First-principles data

Q: What does Boltzmann equation in r2SCAN+U, with Ir's mass set to 55.9 give for FeIrO4 (I41md) (temperature: 300, mass of: Ir, mass: 55.9) (remark: without scattering by electrons or spins)?
A: The lattice thermal conductivity along b at 300 K by the Boltzmann equation in r2SCAN+U, with one element's mass changed is 15.67 W/(m K) and the lattice thermal conductivity along c at 300 K by the Boltzmann equation in r2SCAN+U, with one element's mass changed is 16.22 W/(m K).

Q: What does r²SCAN give for Ba2SnOF6 (Cc) (calculated at 300 K)?
A: The frequency below which heat is carried in 100 nm grains (50%) is 45 cm-1 and the frequency below which heat is carried in 100 nm grains (90%) is 286 cm-1.

Task: estimate the r²SCAN result for MoPd4Pt4 (I4/mmm).
Answer: reflectance (450 nm) 72 %, reflectance (550 nm) 72 %, reflectance (633 nm) 73 % and reflectance (650 nm) 72 %

Task: estimate the r²SCAN result for Rh3PdSn4 (Pm).
Answer: mean Bader charge (Rh) -0.70 e, mean Bader charge (Pd) -0.59 e and mean Bader charge (Sn) 0.67 e

Task: estimate the r2SCAN+rVV10 result for P-3m1 SnS2(0001) on P-3m1 HfS2(0001).
Answer: work of separation 0.295 J/m², shortest distance across 3.68 Å and interface dipole -0.0117 eV

Task: estimate the HSE result for open-framework silicon (Si24) (ε_biax = +0.5% in the (010) plane).
Answer: lowest optical phonon at the zone centre (negative if imaginary) 62.51 cm⁻¹

Q: What does r2SCAN+U give for CuSbO3F (P-1)?
A: The largest spin moment within a sphere is 0.71 μB.

Q: What does GGA-PBEsol give for tetracobalt nitride (Co4N) (Pm-3m)?
A: The volume is 9.9 Å³ per atom.

Q: What does GGA-PBEsol give for the (0001) surface of Zr11N12 (P-3m1)?
A: The surface energy is 0.39 J/m².

When MnSe2 (P-3m1) is measured, the saturation moment per atom is 1.3 μB (monolayer, film, approximate, MBE-grown on GaSe-seeded GaAs).
Task: estimate the LDA result for manganese diselenide (MnSe2) (R-3m) (using the MnS2 cell parameters).
Answer: net magnetic moment 0.79 μB per atom

Q: What does r²SCAN give for ZrTi2Ga2 (P4/mbm)?
A: The electrons per atom (filled shells, Zr 4d) is 3.1, the band centre from the Fermi level (filled shells, Zr 4d) is -1.39 eV, the electrons per atom (filled shells, Ti 3d) is 2.9, the band centre from the Fermi level (filled shells, Ti 3d) is -1.25 eV, the electrons per atom (filled shells, Ga 4s) is 1.1 and the band centre from the Fermi level (filled shells, Ga 4s) is -6.69 eV.

Q: What does r²SCAN give for the (100) surface of Hf2Al (I4/mcm) (ending in Hf over Al)?
A: The surface energy is 2.19 J/m².

Task: estimate the r²SCAN result for LaMgAu2Al2 (P-3m1).
Answer: calculated band gap 0.00 eV

Q: What does r²SCAN give for MgAlO(PO4) (P2_1/c) (remark: without LO-TO splitting)?
A: The highest zone-center phonon frequency is 1218 cm⁻¹.

Q: What does r²SCAN give for MnNiCuAl (F-43m)?
A: The absorption of a small sphere in water (400 to 700 nm) is 24 μm²/μm³ and the absorption of a small sphere in water (700 to 1350 nm) is 6.6 μm²/μm³.

Task: estimate the r²SCAN result for SrTiPt2Zn (I-4m2).
Answer: electrons per atom (filled shells, Ti 3d) 2.9, band centre from the Fermi level (filled shells, Ti 3d) -2.30 eV, electrons per atom (filled shells, Pt 5d) 9.2, band centre from the Fermi level (filled shells, Pt 5d) -3.79 eV, electrons per atom (filled shells, Zn 3d) 10 and band centre from the Fermi level (filled shells, Zn 3d) -7.37 eV

Q: What does HSE06 + spin-orbit coupling give for Bi2Ge2Se5 (P-3m1)?
A: The undoped conductivity over relaxation time (a, 300 K) is 0.00052 ×10¹⁸ per Ω m s, the undoped conductivity over relaxation time (a, 600 K) is 0.090 ×10¹⁸ per Ω m s, the undoped conductivity over relaxation time (a, 900 K) is 0.68 ×10¹⁸ per Ω m s, the undoped conductivity over relaxation time (c, 300 K) is 0.00026 ×10¹⁸ per Ω m s, the undoped conductivity over relaxation time (c, 600 K) is 0.047 ×10¹⁸ per Ω m s and the undoped conductivity over relaxation time (c, 900 K) is 0.32 ×10¹⁸ per Ω m s.

Task: estimate the GAM result for Ag4TiTe4 (I-42m) (ε_biax = -4.5% in the (110) plane).
Answer: energy relative to the unstrained cell 21.20 meV/atom and mean in-plane stress, positive in tension -2.305 GPa

Experiment gives PbO (Pbcm) a volume of 19.22 Å³/atom (diffraction).
Q: What does rev-vdW-DF2 give for beta-lead(II) oxide (Pbcm)?
A: The volume is 19.7 Å³ per atom.

Q: What does r2SCAN+U give for Zn2FeV3O11 (P-1)?
A: The calculated least direct gap is 2.45 eV.

Task: estimate the r²SCAN result for Sr2Ca (I4/mmm).
Answer: quadrupole coupling size (Ca) 0.182 MHz and highest NQR line (Ca) 0.039 MHz

Q: What does r²SCAN give for Ba8Ir2Au (C2/m)?
A: The electrons per atom (filled shells, Ba 5p) is 6.0, the band centre from the Fermi level (filled shells, Ba 5p) is -14.25 eV, the electrons per atom (filled shells, Ir 5d) is 8.9, the band centre from the Fermi level (filled shells, Ir 5d) is -1.81 eV, the electrons per atom (filled shells, Au 5d) is 9.9 and the band centre from the Fermi level (filled shells, Au 5d) is -4.61 eV.

Task: estimate the r2SCAN+U shifted to the HSE06 gap result for CuFeO(PO4) (Pnma).
Answer: refractive index at long wavelengths 1.91, electronic permittivity 3.63, refractive index at 589 nm 1.96, birefringence at long wavelengths 0.039, birefringence at 589 nm 0.044 and Abbe number 23

Q: What does HSE give for substitutional Ge on the Ga site (GeGa) (site 1 of 6) in InGa6P3As4 (R3m) (1 in every 18 substituted)?
A: The substitution energy is 1.84 eV.